First-principles data

We ran DFT-r2SCAN on MoW2Rb6O12 in C2/m, #12 and found that its volume per atom is 20 Å³ per atom. In the lab, CoLaGe3 (I4mm) shows a volume of 18.67 Å³/atom (diffraction). We ran DFT-r2SCAN on CoLaGe3 in I4mm, #107 and found that its volume per atom is 19 Å³ per atom. We ran r2SCAN+rVV10 on WLiRb2Cl6 in Fm-3m, #225 and found that its volume per atom is 25 Å³ per atom. Experiment gives unstrained BAs (F-43m) a volume of 13.63 Å³/atom (diffraction). When cubic BAs in F-43m, #216 ((001) in-plane biaxial strain of +1.5%) is calculated with PBE+D4, the volume per atom is 14 Å³ per atom. We ran r2SCAN+rVV10 on CuZrTaSe5 in Cmc21 and found that its volume per atom is 24 Å³ per atom. We ran DFT-r2SCAN on Ga2CaN2 in P6_3/mmc, #194 and found that its volume per atom is 13 Å³ per atom. We ran DFT-r2SCAN on Ir3HfB2 in P6/mmm, #191 and found that its volume per atom is 13 Å³ per atom. In experiments on unstrained CdS (F-43m), the volume is 24.81 Å³/atom (diffraction). We ran Stillinger-Weber (force field) on zinc-blende CdS in F-43m (+1.5% biaxial strain in the (001) plane) and found that its volume per atom is 25 Å³ per atom. When perovskite HfSrS3 in Pnma, #62 is calculated with r2SCAN+rVV10, the volume per atom is 23 Å³ per atom. Experimentally, ZnNi (P4/mmm) has a volume of 12.19 Å³/atom (diffraction). We ran DFT-PBE on tetragonal ZnNi and found that its volume per atom is 12 Å³ per atom. We ran DFT-r2SCAN on LuTmO3 in R32, #155 and found that its volume per atom is 14 Å³ per atom. When Be7NbO9F in P2 is calculated with DFT-r2SCAN, the volume per atom is 8 Å³ per atom.